First-principles data

We ran DFT-r2SCAN on primitive tetragonal Rh$_{4}$HoB$_{4}$ and found that its main component V$_{zz}$ of the EFG tensor at Rh is -3.02 ×10²¹ V/m², its Rh quadrupolar asymmetry parameter η$_{Q}$ is 0.51, its main component V$_{zz}$ of the EFG tensor at B is -0.42 ×10²¹ V/m², its B quadrupolar asymmetry parameter η$_{Q}$ is 0.46, its unsigned quadrupole coupling constant (QCC) of B is 0.416 MHz and its maximum boron nuclear quadrupole resonance (NQR) frequency is 0.215 MHz.
We ran r²SCAN+rVV10 with HSE06 band edges on a vacancy on the Se sublattice in BeHg$_{4}$Se$_{5}$ (I$\bar{4}$) (Wyckoff 2c, x = 0, y = 0.5, z = 0.25) (remark: further charges may be stable) and found that its (2+/0) charge transition level above the VBM is 0.45 eV and its (2+/0) charge transition level below the CBM is 0.17 eV.
When BaGaGeH (P3m1) is calculated with DFT-r2SCAN, the average second-order on-site IFC of Ba atoms is 77 N/m, the average second-order on-site IFC of Ga atoms is 124 N/m, the average second-order on-site IFC of Ge atoms is 109 N/m and the average second-order on-site IFC of H atoms is 61 N/m.
When AuZr$_{2}$Hf$_{2}$C$_{3}$ (P6$_{3}$/mmc) is calculated with DFT-r2SCAN, the B$_{0}$ is 190 GPa.
We ran DFT-r2SCAN on Sc$_{2}$MgS$_{3}$ (P$\bar{3}$m1) and found that its abs. cross section per particle volume (small sphere in water, 400–700 nm) is 30 μm²/μm³ and its abs. cross section per particle volume (small sphere in water, 700–1350 nm) is 14 μm²/μm³.
We ran DFT-HSE06 on Ni$_{2}$CdTl$_{3}$F$_{9}$ (P$\bar{3}$m1) and found that its largest unsigned sphere-projected magnetic moment among nickel sites is 1.76 Bohr magnetons.
When 1T-titanium diselenide is calculated with PET-MAD, harmonic, on a structure that the potential relaxed and DFT didn't (remark: without LO-TO splitting), the highest-frequency Γ mode without LO–TO splitting is 321 cm^-1.
We ran DFT-r2SCAN on Te$_{2}$O$_{5}$ (ditellurium pentoxide) (P2$_{1}$) and found that its B$_{0}$ is 52 GPa.
When Al$_{5}$AuCo$_{4}$ (P4/mmm) is calculated with DFT-r2SCAN, the average Bader volume of Co is 18.4 Å3, the average Bader volume of Au is 22.3 Å3 and the average Bader volume of Al is 5.5 Å3.
We ran DFT-r2SCAN on the Ga$_{2}$ZnSc (110) surface (P4/mmm) and found that its specific surface energy is 1.44 J m-2.
When LiZnN (F-43m) (+1% uniaxial strain along [111], other dimensions held) is calculated with PET-OMat-S+D3(BJ) (machine-learned potential) (remark: without LO-TO splitting), the highest-frequency Γ mode without LO–TO splitting is 480 cm^-1.
In the lab, SrTiO3 (Pm-3m) shows a highest zone-centre phonon of 546 cm⁻¹ (cubic perovskite, earlier experimental reports). We ran DFT-PBEsol on cubic STO (Pm$\bar{3}$m) (remark: without LO-TO splitting) and found that its highest-frequency Γ mode without LO–TO splitting is 534 cm^-1.
When BiAuO$_{2}$ (C2/m) is calculated with DFT-PBEsol (remark: doubtful), the ΔE$_{f}$ is -0.76 eV atom⁻¹.
When Ca at the Ba position in rhombohedral barium cyanamide (1-in-12 replacement) is calculated with AM05 (remark: doubtful: it includes the strain energy of another functional's geometry), the substitutional energy is 0.02 eV.
We ran DFT-r2SCAN on RuO$_{2}$F$_{2}$ (P4$_{1}$2$_{1}$2) and found that its interband ε$_{2}$ at 3 eV is 7.6 and its interband ε$_{2}$ at 5 eV is 3.0.
When monolayer MoSSe (Se side down) on Au(111) is calculated with r²SCAN+rVV10, the W$_{ad}$ (unrelaxed) is 0.620 J m-2, the interlayer distance is 2.985 angstrom, the contact work function is 5.340 eV and the vacuum level shift on adding the 2D layer is -0.036 eV.